Calculations on As₂InLiNa₂ (Ibam) with HSE06 yield a theoretical bandgap of 1.26 eV.
Calculations on Cu2Hg2Se2IBr (Pmma) with HSE06+D3 yield a theoretical bandgap of 1.84 eV.
With r2SCAN, we obtain for Ni4Al3 (R-3) a theoretical bandgap of 0.00 eV.
With r2SCAN, we obtain for Ni₂P₂TaZr (Pmn2₁) a theoretical bandgap of 0.00 eV.
With HSE06, we obtain for BrCl₂CsSn (P4/mmm) a theoretical bandgap of 0.81 eV. As measured, BrCl2CsSn (alloy, Pm-3m) has a band gap of 2.42 eV (diffuse reflectance).
With HSE06, we obtain for Cd₂O₄Ti (Pbam) a theoretical bandgap of 3.10 eV.
Calculations on Eu₂MgSi₂ (P4/mbm) with r2SCAN yield a theoretical bandgap of 0.00 eV.
Calculations on BeSe₄Zn₃ (P4̄3m) with LDA yield a theoretical bandgap of 1.91 eV.
With DD-r2SCANH with spin-orbit coupling, we obtain for BiCaRb (P4/nmm) a theoretical bandgap of 1.70 eV.
Calculations on SrH2 (Fm-3m) with an optimally tuned hybrid with spin-orbit coupling yield a theoretical bandgap of 3.06 eV.
Calculations on B2 PtSc (Pm3̄m) with rVV10 yield a theoretical bandgap of 0.00 eV. Measurements on it find a band gap of 0 eV (CsCl type, a metal, no gap).
With revPBE+D3(BJ), we obtain for the (112̄0) face of Li₂N₂Sn (P3̄m1) (4.9 Å film) a theoretical bandgap of 0.49 eV.
Calculations on silica (Pccn) with PBE+D3(BJ) yield a theoretical bandgap of 5.66 eV. In experiments on SiO2 (amorphous, fused silica), the band gap is 9.0 eV (298 K).
Calculations on CaLi₂Pb (Fm3̄m) with HSE06 yield a theoretical bandgap of 0.00 eV.
Calculations on Ba₃O₉Y₄ (R32) with r2SCAN yield a theoretical bandgap of 3.88 eV. In experiments on Ba3O9Y4 (R3), the band gap is 5.59 eV (powder, diffuse reflectance).
Calculations on HfSiO4 (I41/amd) with HSE03 yield a theoretical bandgap of 6.97 eV. In experiments on HfSiO4 (amorphous), the band gap is 6.0 eV.
Calculations on zircon-type lutetium phosphate (I4₁/amd) with PBE yield a theoretical bandgap of 5.89 eV. Experimentally, it has a band gap of 8.27 eV (approximate value).
With r2SCANh, we obtain for ordered In₀.₅Al₀.₅P (Cm) a theoretical bandgap of 2.55 eV. In the lab, In0.5Al0.5P (alloy, F-43m) shows a smallest direct gap of 2.61 eV (film, 6e+17 carriers per cm³, p-type cladding layer in laser structure, photoreflectance).
Calculations on PdTe2 (P-3m1) with r2SCAN yield a theoretical bandgap of 0.00 eV. Experimentally, it has a band gap of 0 eV (a metal, no gap).
With HSE06, we obtain for I₆IrTl (R3̄m) a theoretical bandgap of 0.88 eV.
Calculations on BiInSe₂Te (R3m) with HSE06 yield a theoretical bandgap of 1.03 eV.
With HSE06, we obtain for BeSn2F6 (C2) a theoretical bandgap of 4.77 eV.
With HSE06, we obtain for antiperovskite rubidium auride oxide (Pm3̄m) a theoretical bandgap of 1.03 eV.
With GW (G₀W₀@PBE), we obtain for half-Heusler lithium zinc arsenide (at 4 GPa) a theoretical bandgap of 1.39 eV. Experimentally, LiZnAs (F-43m) at ambient pressure has a band gap of 1.51 eV (300 K, optical absorption edge).